Computed values

Formula  Symmetry  Case  Method  Remark  net spin moment [μB/atom]  lab value
ScMg2  #12  -  r²SCAN  -  0.00  -
CdVO3  #63  -  r²SCAN+U  the magnetic order is undecided  0.20  CdVO3 (Pnma): net moment 0.2 μB/atom (roughly, at 2 K, by SQUID magnetometry, on a polycrystal)
Pt2HfO6  #12  -  HSE  -  0.00  -
niobium iron antimonide  #216  -  BLYP  -  0.00  -
CrRu2In  #166  -  HSE  not the ground state  0.13  -
Hf2TaV3C4  #164  on the lattice of Ti2TaV3C4  GGA-PBEsol  -  0.17  -
RbGdCuTe3  #63  -  r²SCAN+rVV10  -  1.12  -
In32BiP31  P-43m  -  r²SCAN+rVV10  -  0.00  -
La4As2P  #63  -  r²SCAN+rVV10  -  0.00  -
ThCoSi  #194  -  r²SCAN  -  0.21  -
Mg4SnB2  #12  -  r²SCAN  -  0.00  -
Cs2ZnGeTe4  C2/c  -  r²SCAN+rVV10  -  0.00  -